Calculated properties

According to r2SCAN+rVV10, ZnRhBa2N in P4/mmm, no. 123 has an energy above the convex hull of 103 meV per atom, a crystal binding energy relative to isolated atoms of 3.80 eV per atom, a density of states at the Fermi level of 0.44 per eV per atom, a band-structure Sommerfeld coefficient γ_band of 5.20 mJ/(mol K²) and a crystal density of 6.11 g/cm3.

At the PBEsol+DMFT level, Al3Cr8B in P422, no. 89 shows an electronic heat capacity coefficient of 30.77 mJ/(mol K²).

At the PBEsol+DMFT level, NiZnTe in P4/nmm shows an electronic heat capacity coefficient of 1.419 mJ/(mol K²).

At the PBEsol+DMFT level, NiPt3 in P4/mmm, no. 123 ([001] axis strained uniaxially by +1.6%) shows an electronic heat capacity coefficient of 21.968 mJ/(mol K²).

According to r2SCAN+rVV10, La8P3S5 in R-3m has an energy above the convex hull of 1 meV per atom, a crystal binding energy relative to isolated atoms of 6.01 eV per atom, a density of states at the Fermi level of 0.33 per eV per atom, a band-structure Sommerfeld coefficient γ_band of 12.5 mJ/(mol K²) and a crystal density of 5.41 g/cm3.

According to r²SCAN, Heusler VFe2Si has a C_V,m at 50 K of 7.2 J/(mol K), a C_V,m at 100 K of 37.2 J/(mol K), a C_V,m at 200 K of 74.0 J/(mol K), a C_V,m at 298 K of 86.8 J/(mol K), a C_V,m at 600 K of 96.4 J/(mol K) and a C_V,m at 1000 K of 98.4 J/(mol K).

According to PBEsol+DMFT, GaCu2AgS4 in Fmm2, no. 42 (remark: doubtful: the k-mesh, or the interpolation on it, may be too coarse) has an electronic heat capacity coefficient of 16.568 mJ/(mol K²).

According to PBEsol+DMFT, VSTe in I212121, no. 24 (lattice fixed to that of SnSTe) has an electronic heat capacity coefficient of 56.49 mJ/(mol K²).

Measurements on AmI3 (R-3) find a density of 6.35 g/cm³ (BiI3 type). At the r2SCAN+rVV10 level, BiI3-type AmI3 shows an energy above the convex hull of 25 meV per atom, a crystal binding energy relative to isolated atoms of 3.08 eV per atom, a density of states at the Fermi level of 0.61 per eV per atom, a band-structure Sommerfeld coefficient γ_band of 5.76 mJ/(mol K²), a crystal density of 5.91 g/cm3 and a formation energy with SOC of -1.343 eV per atom.

According to r²SCAN, ScLaGe2O7 in C2, no. 5 has a S_vib at 50 K of 15 J/(mol K), a S_vib at 100 K of 55 J/(mol K), a S_vib at 200 K of 143 J/(mol K), a S_vib at 298 K of 217 J/(mol K), a S_vib at 600 K of 378 J/(mol K) and a S_vib at 1000 K of 510 J/(mol K).

At the r²SCAN level, TiCu2P2 in P-3m1, no. 164 shows a wavenumber of the lowest-lying optical phonon at the Brillouin zone centre (negative if imaginary) of 123.2 cm-1, an average linear thermal expansion coefficient at 300 K of 12.74 ppm/°C, a Grüneisen parameter at 300 K of 2.021, a heat capacity at constant pressure (300 K) of 115.55 J/(mol K) and a S(298.15 K) of 142.30 J/(mol K).

At the r²SCAN level, CuPt6Ni in P4/mmm, no. 123 shows an energy above the convex hull of 8 meV per atom, a crystal binding energy relative to isolated atoms of 5.44 eV per atom, a density of states at the Fermi level of 0.86 per eV per atom, a band-structure Sommerfeld coefficient γ_band of 16.16 mJ/(mol K²), a crystal density of 18.67 g/cm3 and a formation energy with SOC of -0.102 eV per atom.

At the r²SCAN level, Ti8Si2C3N3 in P-3m1 shows an energy above the convex hull of 45 meV per atom, a crystal binding energy relative to isolated atoms of 6.53 eV per atom, a density of states at the Fermi level of 0.31 per eV per atom, a band-structure Sommerfeld coefficient γ_band of 11.5 mJ/(mol K²) and a crystal density of 4.79 g/cm3.

According to PBEsol, anti-CdI2-type Ti2O in P-3m1 has a wavenumber of the lowest-lying optical phonon at the Brillouin zone centre (negative if imaginary) of 163.3 cm-1, an average linear thermal expansion coefficient at 300 K of 7.589 ppm/°C, a basal-plane linear expansion coefficient α_⊥ at 300 K of 6.896 ppm/°C, a c-axis coefficient of thermal expansion (CTE) at 300 K of 8.973 ppm/°C, a Grüneisen parameter at 300 K of 1.541 and a heat capacity at constant pressure (300 K) of 63.12 J/(mol K).

According to r²SCAN, HfCu3Si2 in C2/m has an energy above the convex hull of 43 meV per atom, a crystal binding energy relative to isolated atoms of 4.89 eV per atom, a density of states at the Fermi level of 0.24 per eV per atom, a band-structure Sommerfeld coefficient γ_band of 3.30 mJ/(mol K²), a crystal density of 8.52 g/cm3 and a formation energy with SOC of -0.322 eV per atom.

According to r²SCAN, Ce4LiS5 in I4/m, no. 87 has an energy above the convex hull of 19 meV per atom, a crystal binding energy relative to isolated atoms of 5.45 eV per atom, a density of states at the Fermi level of 0.54 per eV per atom, a band-structure Sommerfeld coefficient γ_band of 12.7 mJ/(mol K²) and a crystal density of 5.07 g/cm3.

At the r²SCAN level, NiPdZnAl in P4mm shows an energy above the convex hull of 35 meV per atom, a crystal binding energy relative to isolated atoms of 4.06 eV per atom, a density of states at the Fermi level of 0.41 per eV per atom, a band-structure Sommerfeld coefficient γ_band of 3.84 mJ/(mol K²) and a crystal density of 8.31 g/cm3.

At the r2SCAN+rVV10 level, Nb5Cr3Se20 in Pm, no. 6 shows an energy above the convex hull of 11 meV per atom, a crystal binding energy relative to isolated atoms of 4.33 eV per atom, a density of states at the Fermi level of 0.20 per eV per atom, a band-structure Sommerfeld coefficient γ_band of 13.4 mJ/(mol K²) and a crystal density of 5.93 g/cm3.

At the r2SCAN, harmonic level, Hf2GeN in P63/mmc, no. 194 shows a ratio of upper to lower edge energy of the lowest-energy phonon gap with the r2SCAN meta-GGA (taken as 1 if gapless) of 1.21, a r2SCAN zero-point vibrational energy of 42.2 meV per atom and an entropy of lattice vibrations at 298 K at the r2SCAN level of 120.0 J/(mol K).

In experiments on In2SrO4 (Pnma), the volume is 13.10 Å³/atom (diffraction). According to r²SCAN, In2SrO4 in Pnma, no. 62 has a mean atomic volume V_at (T = 300 K) of 13.45 Å^3/atom, a density at 300 K of 6.73 g/cm3, a B_static of 146 GPa, a B(0 K) of 142 GPa, a B(300 K) of 139 GPa and a Cp at 300 K of 147.0 J/(mol K).

According to PBEsol+DMFT, PtRh4 in I4/m, no. 87 has an electronic heat capacity coefficient of 19.320 mJ/(mol K²).

In experiments on unstrained Ni (Fm-3m), the Sommerfeld coefficient is 7 mJ/(mol K²) (ferromagnetic state, below Curie temperature). According to PBEsol+DMFT, Ni (+1.5% biaxial (110) strain at constant perpendicular cell length) has an electronic heat capacity coefficient of 24.04 mJ/(mol K²).

According to r²SCAN, Cu6Ba2As3 in P-62m, no. 189 has an energy above the convex hull of 48 meV per atom, a crystal binding energy relative to isolated atoms of 3.76 eV per atom, a density of states at the Fermi level of 0.16 per eV per atom, a band-structure Sommerfeld coefficient γ_band of 4.3 mJ/(mol K²) and a crystal density of 6.24 g/cm3.

In the lab, Ru3LuB2 (P6/mmm) shows a Sommerfeld coefficient of 15.18 mJ/(mol K²) (from the normal state's specific heat, on a polycrystal). At the r²SCAN level, Ru3LuB2 in P6/mmm, no. 191 shows an energy above the convex hull of 35 meV per atom, a crystal binding energy relative to isolated atoms of 6.44 eV per atom, a density of states at the Fermi level of 0.59 per eV per atom, a band-structure Sommerfeld coefficient γ_band of 8.34 mJ/(mol K²) and a crystal density of 10.77 g/cm3.

According to PBEsol+DMFT, MnGe2 in I4/mcm, no. 140 has an electronic heat capacity coefficient of 22.983 mJ/(mol K²).

According to r²SCAN, Sc6PtGa5 in Cmmm has an energy above the convex hull of 62 meV per atom, a crystal binding energy relative to isolated atoms of 4.41 eV per atom, a density of states at the Fermi level of 0.48 per eV per atom, a band-structure Sommerfeld coefficient γ_band of 13.6 mJ/(mol K²), a crystal density of 6.07 g/cm3 and a formation energy with SOC of -0.736 eV per atom.

At the PBEsol+DMFT level, AgTiLaN in Cmcm, no. 63 (lattice fixed to that of LaZrAgN) shows an electronic heat capacity coefficient of 10.204 mJ/(mol K²).

According to r²SCAN, spinel Cr2ZnS4 has a C_V,m at 50 K of 22.4 J/(mol K), a C_V,m at 100 K of 72.1 J/(mol K), a C_V,m at 200 K of 132.3 J/(mol K), a C_V,m at 298 K of 153.3 J/(mol K), a C_V,m at 600 K of 168.7 J/(mol K) and a C_V,m at 1000 K of 172.2 J/(mol K).

According to r2SCAN+rVV10, C16H12FeN6S4 in P21/c, no. 14 has an energy above the convex hull of 243 meV per atom, a crystal binding energy relative to isolated atoms of 5.03 eV per atom, a density of states at the Fermi level of 0.13 per eV per atom, a band-structure Sommerfeld coefficient γ_band of 12.5 mJ/(mol K²) and a crystal density of 1.67 g/cm3.

According to r2SCAN+U+rVV10, MnAg2KBr8 in P-1, no. 2 has an energy above the convex hull of 62 meV per atom, a density of states at the Fermi level of 0.36 per eV per atom, a band-structure Sommerfeld coefficient γ_band of 10.1 mJ/(mol K²) and a crystal density of 4.40 g/cm3.

According to r²SCAN, CrBiS2 in R-3m, no. 166 has an energy above the convex hull of 0.0 meV per atom, a crystal binding energy relative to isolated atoms of 3.68 eV per atom, a density of states at the Fermi level of 0.13 per eV per atom, a band-structure Sommerfeld coefficient γ_band of 1.20 mJ/(mol K²), a crystal density of 6.16 g/cm3 and a formation energy with SOC of -0.740 eV per atom.

According to r²SCAN, PtCo4Hf5 in P4/mmm, no. 123 has an energy above the convex hull of 46 meV per atom, a crystal binding energy relative to isolated atoms of 6.17 eV per atom, a density of states at the Fermi level of 0.55 per eV per atom, a band-structure Sommerfeld coefficient γ_band of 13.0 mJ/(mol K²), a crystal density of 13.38 g/cm3 and a formation energy with SOC of -0.534 eV per atom.